Calculated properties

[HSE] 1T-Lu2CCl2 in P-3m1, No. 164: calculated band gap E_g = 1.65 eV
[PBE0@PBE] Ga3PAs2 in Cc: calculated band gap E_g = 2.37 eV
[r2SCANh] Mg4TiSiO8 in Pmn21: calculated band gap E_g = 6.13 eV
[PW91+SOC] D022 niobium trialuminide: calculated band gap E_g = 0.00 eV; vs lab value: NbAl3 (tI8 (Al3Ti type), I4/mmm): band gap 0 eV (a metal, no gap)
[PBE+rVV10L] hexagonal close-packed elemental magnesium: calculated band gap E_g = 0.00 eV; vs lab value: band gap 0 eV (a metal, no gap)
[DFT-LDA] TlSe-type thallium indium selenide: calculated band gap E_g = 0.17 eV; vs lab value: band gap 1.2 eV (indirect)
[GFN1-xTB (tight binding)] anatase TiO2 in I41/amd, +2% biaxial strain in the (001) plane: calculated band gap E_g = 1.71 eV; vs lab value: unstrained TiO2 (anatase, I41/amd): band gap 3.26 eV
[HSE] Nb2NF7 in Ima2, No. 46: calculated band gap E_g = 2.89 eV
[DD-r2SCANH with spin-orbit coupling] cesium aluminum bromide in Pnma, No. 62: calculated band gap E_g = 7.42 eV
[r2SCAN+U+rVV10] Fe2Li7O2Cl9 in Immm, No. 71: calculated band gap E_g = 1.41 eV
[HSE] rhombohedral strontium monouranate: calculated band gap E_g = 3.58 eV
[GGA-PBEsol] WZr2Ge6 in C222, No. 21, sheared by +1.5% between the [100] and [010] axes: calculated band gap E_g = 0.00 eV